HSE06 gives Na4SrF6 [No. 167] a calculated minimum direct energy gap of 6.86 eV and a calculated SOC-corrected band gap of 6.84 eV.

HSE06 predicts that Bi4SnTe7 [No. 164] has a calculated minimum direct energy gap of 0.81 eV and a calculated SOC-corrected band gap of 0.00 eV.

r²SCAN+rVV10 gives K2CdGeO4 [No. 29] a calculated minimum direct energy gap of 3.03 eV.

HSE06 predicts that BaHgSnS4 [No. 40] has a calculated minimum direct energy gap of 2.93 eV, a calculated SOC-corrected band gap of 2.92 eV, a density of 4.83 g/cm^3 and a formation energy ΔEcp relative to the most competing phases of -29 meV atom⁻¹. As measured, it has a band gap of 2.77 eV (powder). As measured, BaHgSnS4 (β, orthorhombic) has a density of 4.96 g/cm³ (directly measured density).